Computed values

r2SCAN predicts that Sc2AuIn (P4/mmm) has an a-axis length of 3.417 Å, a unit cell dimension c of 7.180 Å, a calculated density of 7.955 g/cm^3 and an avg. NN distance rNN of 2.968 Å.

r2SCAN gives MnPt2O6 (P-31m) (remark: without LO-TO splitting) a highest phonon wavenumber at q = 0 (without LO–TO splitting) of 671 cm-1.

GW (G0W0@r²SCAN) predicts that Si2SeS3 (Cm) has a theoretical Eg^dir of 4.85 eV, a renormalisation factor Z at the valence-band maximum of 0.78, a QP weight at the CBM of 0.81, a theoretical electronic band gap Eg with SOC included of 4.51 eV and a theoretical SOC-corrected minimum direct gap of 4.85 eV.

r2SCAN predicts that SrGeOSe2 (P212121) (at 300 K) has a κ_lat of 1.0 W/m·K, a lattice contribution to thermal conductivity in the isotopically pure limit of 1.1 W/m·K, a phonon thermal conductivity κph in grains of size 100 nm of 0.85 W/m·K, a lattice thermal diffusivity of 0.71 mm²/s, a CV/V of 1.47 MJ/(m³ K) and a heat-capacity-weighted anharmonic linewidth-to-frequency ratio in percent of 2.4.

r²SCAN+rVV10 predicts that CsK4AgP2 (P63/mmc) has an occupation n_5p per Cs atom of 5.9, a centre of gravity of the occupied Cs 5p states with respect to the top of the valence band of -9.84 eV, an occupation n_3p per K atom of 6.0, a centre of gravity of the occupied K 3p states with respect to the top of the valence band of -14.77 eV, an occupation n_4d per Ag atom of 9.8 and a centre of gravity of the occupied Ag 4d states with respect to the top of the valence band of -4.20 eV.

r2SCAN predicts that HfTi2Ge (Cmcm) has a 11 component of the elastic stiffness tensor in Voigt notation of 184 GPa, a 12 component of the elastic stiffness tensor in Voigt notation of 72.7 GPa, a 13 component of the elastic stiffness tensor in Voigt notation of 123 GPa, a 22 component of the elastic stiffness tensor in Voigt notation of 267 GPa, a 23 component of the elastic stiffness tensor in Voigt notation of 72.6 GPa and a 33 component of the elastic stiffness tensor in Voigt notation of 184 GPa.

r²SCAN+rVV10 predicts that Cs2NpI2Br4 (I4/mmm) has a ΔE_hull of 6 meV atom⁻¹, a crystal binding energy relative to isolated atoms of 3.49 eV atom⁻¹ and a calculated density of 4.97 g/cm^3.

r2SCAN predicts that Rh3PtGa2 (P2/m) has a real dielectric function ε1(633 nm) of -3.9 and an imaginary dielectric function ε2(633 nm) of 21.

r²SCAN+rVV10 predicts that MnTe2 (R-3m) has a plasma energy of 3.81 eV, a root-mean-square Fermi velocity of 5.73 ×10⁵ m/s, an interconnect figure of merit ρλ of 20.8 ×10⁻¹⁶ Ω m², a minimum unscreened plasma frequency of 3.29 eV, a largest intraband plasma frequency of 4.05 eV and a resistivity scaling figure of merit ρλ for the best axis of 19.0 ×10⁻¹⁶ Ω m².

r²SCAN+U+rVV10 gives Fr3MoCl6 (P-31c) an electric field gradient (EFG) Vzz at molybdenum nuclei of 0.075 ×10²¹ V/m², an asymmetry parameter η of the Mo EFG tensor of 0.00, an unsigned quadrupole coupling constant (QCC) of Mo of 0.040 MHz, a Mo NQR frequency ν_NQR (highest line) of 0.012 MHz, an electric field gradient (EFG) Vzz at chlorine nuclei of 10.5 ×10²¹ V/m² and an asymmetry parameter η of the Cl EFG tensor of 0.07.

r2SCAN predicts that Pd7Bi2 (P42/mnm) has a reflectance (λ = 450 nm) of 56 %, a reflectance (λ = 550 nm) of 59 %, a reflectance (λ = 633 nm) of 62 % and a reflectance (λ = 650 nm) of 63 %.

r²SCAN + SOC predicts that positive charge carriers (holes) in Pb4Zr3TiO12 (Cm) has a (S²σ/τ)_max at room temperature subject to abs(S) ≥ 100 μV/K of 13 ×10¹⁰ W/(m K² s).

r²SCAN+rVV10 predicts that P21/c La2Si2O7(001) on R-3 CaSnF6(01-12) has an interface separation energy of 1.18 J/m2, a shortest distance across the interface of 1.97 Å and an interface dipole Δ of -0.62 eV.

r2SCAN predicts that YAgTe2O8 (I-4) (at 300 K) has a median heat-carrier MFP of 13 nm, a median speed of heat-carrying phonons of 2.3 km s⁻¹ and a median lifetime of heat-carrying phonons of 5.3 ps.

r2SCAN gives Cd2SeTe (110) contacted by NiAs2 an interfacial energy γ of 0.98 J/m2.

r²SCAN+U+rVV10 gives Mg2NiCl6 (C2/m) a heat of formation of -1.78 eV atom⁻¹.

r²SCAN+rVV10 predicts that BaAg2SnSe4 (I222) has a band gap pressure coefficient of -77.1 meV/GPa, a theoretical dE_g/d ln V of 2.65 eV, a theoretical V(∂Eg^dir/∂V) of 2.36 eV and a bulk modulus −V(∂P/∂V) of 34.4 GPa.

r2SCAN predicts that Mg4Pd15Bi (P4/mmm) has a minimum Mg–Pd interatomic distance of 2.76 Å, a distance between nearest palladium atoms of 2.76 Å and a minimum Pd–Bi interatomic distance of 2.81 Å.

r2SCAN gives a neutral Cu vacancy in Sc4Pt3Cu (R-3m) (Cu-rich) an E_f of 0.34 eV.

HSE06 predicts that a defect pair of a Si vacancy defect and a P substitutional on Si in β-Si3N4 (P63/m) (remark: P_Si–v_Si(-5) may not be converged; P_Si–v_Si can rearrange into a lower defect; shallow levels aren't counted) has a lowest stable q of -5 e.

r²SCAN+rVV10 predicts that Li4HgBi3 (P4/mmm) has a net magnetic moment μ of 0.00 Bohr magnetons per atom.

r2SCAN gives TiV2Re3 (P4/mmm) a ⟨V_Bader⟩(Ti) of 8.8 Å³, a ⟨V_Bader⟩(V) of 9.1 Å³ and a ⟨V_Bader⟩(Re) of 19.3 Å³.

SG4 predicts that TiRhPtCu (Pmmm) (at 3 GPa) has a mean atomic volume of 13.4 A^3/atom.

As measured, CdZnSe2 (alloy, F-43m) has a band gap of 2.1 eV (experimental value quoted from Adachi's 2009 compilation). HSE06 gives CdZnSe2 (P-4m2) a theoretical Eg^dir of 1.77 eV, a theoretical electronic band gap Eg with SOC included of 1.63 eV, a calculated density of 5.38 g/cm^3 and a signed distance to the hull of all other phases (positive above) of 14 meV atom⁻¹.